First-principles data

## lithium barium aluminum antimonide (LiBaAlSb2) in I-4m2, #119
MACE-MPA-0 (machine-learned potential) results
compression modulus: 33 GPa

## Mn16O3TeF24 in I222, #23
r²SCAN+U results
compression modulus: 80 GPa

## NbCoSi in F-43m
LDA results
compression modulus: 220 GPa

## V4Hf2AsP in Amm2, #38, 1 + 1 superlattice
PET-MAD-S 1.6 (machine-learned potential) results
compression modulus: 156 GPa

## rutile-type manganese(II) fluoride
BLYP results
compression modulus: 81 GPa
lab value: bulk modulus = 88.3 GPa (ultrasonics)

## CsRb2InI6 in R3
PET-MAD-S 1.6+D3(BJ) (machine-learned potential) results
compression modulus: 11 GPa

## rock-salt LaP in Fm-3m
r²SCAN results
compression modulus: 76 GPa
lab value: bulk modulus = 67 GPa

## PtHf2S4Se2 in P3m1, #156
HSE06+D3(BJ) results
compression modulus: 50 GPa

## Hf2Pt2InSb in I-42d
r²SCAN+rVV10 results
compression modulus: 153 GPa

## rubidium calcium iridium hydride (RbCaIrH6) in F-43m, #216
HSE06 results
compression modulus: 37 GPa

## Nb-Co-Ir-Zn compound NbCoIrZn in F-43m, #216
r²SCAN results
compression modulus: 217 GPa

## stibnite (antimony sulfide)
rev-vdW-DF2, Reuss's bound, as under hydrostatic pressure results
compression modulus: 27 GPa
lab value: bulk modulus = 27.2 GPa (300 K, synchrotron powder XRD)